Calculated properties

AlCuTi (#156) / LDA / volume 13.9 A^3/atom
Pd2Y3 (#12) / r²SCAN / volume 24.8 A^3/atom
DyCrO4 (I41/amd) / r²SCAN+U / volume 13.1 A^3/atom [observed: volume = 13.34 Å³/atom (diffraction)]
CsCl-type cobalt monoaluminide, (001) plane strained biaxially by -0.5% / EAM (force field) / volume 13.1 A^3/atom
LiLu3O5 (P-1) / r²SCAN / volume 12.9 A^3/atom
Cs2CuSbCl6 (Fm-3m) / r²SCAN+rVV10 / volume 27.4 A^3/atom
LiNbO3-type zinc tin trioxide / HSE06 / volume 11.2 A^3/atom
antifluorite sodium monoxide / PBE / volume 14.6 A^3/atom [observed: volume = 14.25 Å³/atom (diffraction)]
LaAgSe2 (P21/c) / r²SCAN / volume 25.4 A^3/atom
D022 vanadium trialuminide (#139), external pressure of 12 GPa / LDA / volume 13.0 A^3/atom
FeHg2Ca2O5 (#166) / r²SCAN+U / volume 16.0 A^3/atom
tantalum oxide triiodide (#12) / r²SCAN+rVV10 / volume 31.0 A^3/atom